With DFT-HSE06, we obtain for a random alloy of Cu2Zn0.083Mg0.917SiSe4 in Pmn21 a calculated electronic band gap of 2.05 eV.
Calculations on AlLi2NaH6 in #146 with DFT-HSE06 yield a calculated electronic band gap of 4.74 eV.
With DFT-HSE06, we obtain for Ta7Cu3O19 in #176 a calculated electronic band gap of 2.45 eV.
With DFT-HSE06, we obtain for YBiO2S in P21/m a calculated electronic band gap of 2.99 eV.
Calculations on ordered GaTe0.5Se0.5 in #160 with r2SCAN+rVV10 yield a calculated electronic band gap of 0.86 eV. In the lab, GaTe0.5Se0.5 (alloy, monoclinic, C2/m) shows a band gap of 1.8 eV (nanostructure, photoluminescence).
With DFT-HSE06, we obtain for SnGa4Te7 in #31 a calculated electronic band gap of 1.56 eV.
With DFT-HSE06, we obtain for potassium tetrathioantimonate (K3SbS4) in #36 a calculated electronic band gap of 3.40 eV.
With DFT-HSE06, we obtain for FeSr3N3 in #176 a calculated electronic band gap of 0.00 eV.